Simulation summary

When monoclinic La$_2$YCl$_3$ in C2/m is calculated with HSE12s, the computed band gap E$_g$ is 0.0 eV.
When triclinic MgTi$_3$V$_5$O$_{16}$ in P1 is calculated with r²SCAN+U, the net magnetization is 0.2 μB/atom.
When tetragonal Mg$_{30}$ZnCrO$_{32}$ in P4/mmm is calculated with r²SCAN+U, the number of electrons in occupied 3d states per Zn atom is 9.9, the barycentre of the filled part of the Zn 3d band referenced to the valence band edge E$_v$ is -7.44 eV, the number of electrons in occupied 3d states per Cr atom is 4.5, the barycentre of the filled part of the Cr 3d band referenced to the valence band edge E$_v$ is -2.72 eV, the number of electrons in occupied 2p states per O atom is 5.5 and the barycentre of the filled part of the O 2p band referenced to the valence band edge E$_v$ is -5.61 eV.
When triclinic Na$_6$Cu$_9$(PO$_4$)$_8$ in P-1 is calculated with r2SCAN, the electron effective mass at 4° from the b axis is 49 m0.
We ran r2SCAN on tetragonal BaSr$_2$CaPd in P4/mmm and found that its mean Bader basin volume V$_{Bader}$ of Ba is 53.9 Å^3, its mean Bader basin volume V$_{Bader}$ of Sr is 31.7 Å^3, its mean Bader basin volume V$_{Bader}$ of Ca is 31.1 Å^3 and its mean Bader basin volume V$_{Bader}$ of Pd is 69.2 Å^3.
When tetragonal UIr$_2$Si$_2$ in P4/nmm is calculated with r2SCAN (remark: not the ground state; doubtful: the cell isn't fully relaxed), the E$_{form}$ is -0.9 eV per atom.
We ran a Pourbaix diagram (r²SCAN, with tabulated energies of ions and oxides) on monoclinic CdZnGa$_3$As$_3$S$_2$ in Cm (pH: 7) and found that its Gibbs free energy relative to the stable Pourbaix phases at 1.23 V and pH 7 is 4.39 eV per atom, its fraction of atoms, not counting oxygen and hydrogen, that pass into solution or the gas phase at pH 7 and a potential of 1.23 V is 42 % and its V(O-containing solid products)/V(parent) at pH 7, E = 1.23 V is 1.0.
When orthorhombic Pd$_3$Au$_5$ in Cmmm is calculated with r2SCAN, the density of states at the Fermi level is 0.33 per eV per atom.
When rhombohedral Li$_2$CaMnI$_6$ in R3 is calculated with r²SCAN+U+rVV10, the Mn quadrupolar coupling magnitude is 0.065 MHz and the highest NQR transition frequency for Mn is 0.019 MHz.
When P21/m PbTi3O7(101) on R-3m RbDyS2(11-20) is calculated with r²SCAN+rVV10 with HSE06 band edges (remark: 4f levels left out), the valence band offset ΔE$_v$ (positive if lower in RbDyS$_2$) is -1.23 eV and the conduction band offset ΔE$_c$ (positive if lower in RbDyS$_2$) is -1.08 eV.
When Ba4ZnScOsMoO12 in P63mc is calculated with r²SCAN+U+rVV10, the energy lowering from the most stable collinear to a spiral spin structure is 1.9 meV per magnetic atom, the pitch length of the magnetic spiral is 9 Å, the deviation from collinearity of the nearest mutually rotated spins in the spin spiral is 60 deg and the spin-spiral rotation angle per unit length is 416 ° per nm.
When orthorhombic Ca$_6$Mg$_5$Sn in Cmmm is calculated with r2SCAN, the volume is 30 Å^3/atom.
When rhombohedral CsPuTe$_2$ in R-3m is calculated with r²SCAN+rVV10, the J$_s$ is 0.36 T.
We ran r²SCAN+rVV10 on amorphous silicon phosphorus titanium oxide (P/(Si+P+Ti) = 0.3, Ti/(Si+P+Ti) = 0.16) (remark: a learned potential made the glass) and found that its harmonic heat capacity at 500 K is 0.932 J g⁻¹ K⁻¹ and its harmonic heat capacity at 600 K is 0.991 J g⁻¹ K⁻¹.
When NbIr in P4/mmm (-1.6% biaxial strain in the (110) plane) is calculated with PET-OMAD-S (machine-learned potential), the strain energy is 7.528 meV per atom and the half-trace of the in-plane stress tensor (compression negative) is -5.256 GPa.
When tetragonal BaCdIn$_3$ in I-4m2 is calculated with PBEsol, the D$_{calc}$ is 6.965 g/cm³, the mean nearest-neighbor separation is 3.030 Å, the a-axis lattice constant is 4.813 Å, the c-axis length is 12.23 Å and the average distance from the Cd site to its 4 nearest neighbors is 2.918 Å.
We ran r2SCAN on cubic Y$_3$Co$_4$Al$_4$ in I-43m and found that its elastic constant C$_{11}$ is 131 GPa, its elastic constant C$_{12}$ is 56.8 GPa and its elastic constant C$_{44}$ is 42.6 GPa.
When a neutral vacant Te site (site 1 of 4) in monoclinic ordered W$_{0.25}$Mo$_{0.75}$STe in Cm (cell size N$_{atoms}$ = 24) is calculated with r²SCAN0 (remark: doubtful: the run may have ended in a false, metastable or unconverged electronic or spin state), the computed energy separation between the highest filled and lowest empty states is 0.000 eV, the net spin magnetic moment per cell is 0.500 μB and the largest local magnetic moment (spin contribution) is 0.657 μB.
When trigonal Li$_3$LaAs$_2$(0001) in P-3m1 (top layer a half-occupied layer of Li, then Li and As, from the bulk band edges) is calculated with HSE06, the CBM depth below vacuum is 2.5 eV.
When tetragonal Ce$_2$NiGa$_{10}$(001) in I4/mmm (top layer a half-occupied layer of Ga, then Ga and Ce) is calculated with r2SCAN, the work function φ is 4.2 eV.
When ZnFeCrO4 in Imma is calculated with r²SCAN+U, the vibrational Helmholtz energy A$_{vib}$ at 50 K is 70 meV per atom, the vibrational Helmholtz energy A$_{vib}$ at 100 K is 69 meV per atom, the vibrational Helmholtz energy A$_{vib}$ at 200 K is 62 meV per atom, the vibrational Helmholtz energy A$_{vib}$ at 298 K is 48 meV per atom, the vibrational Helmholtz energy A$_{vib}$ at 600 K is -30 meV per atom and the vibrational Helmholtz energy A$_{vib}$ at 1000 K is -188 meV per atom.
When orthorhombic Mn$_3$Pd$_3$Au$_2$ in Pmmm is calculated with r2SCAN, the J$_s$ is 0.47 T and the spin polarization P at the Fermi energy is 19 %.
We ran r²SCAN+rVV10 on triclinic C$_{24}$H$_{20}$N$_2$O$_{12}$ in P-1 and found that its m$_e$* (DOS) is 4.0 m0, its effective conduction band density of states (300 K) is 2e+20 per cm³, its energy difference between the first and second conduction bands is 0.90 eV, its hole mass is 9.4 m0, its density-of-states mass m$_d$* for holes is 8.3 m0 and its effective DOS N$_v$ (T = 300 K) is 6e+20 per cm³.
When CaPt7Sb2P2 in I4/mmm is calculated with r2SCAN, the density of states at the Fermi level is 0.45 per eV per atom.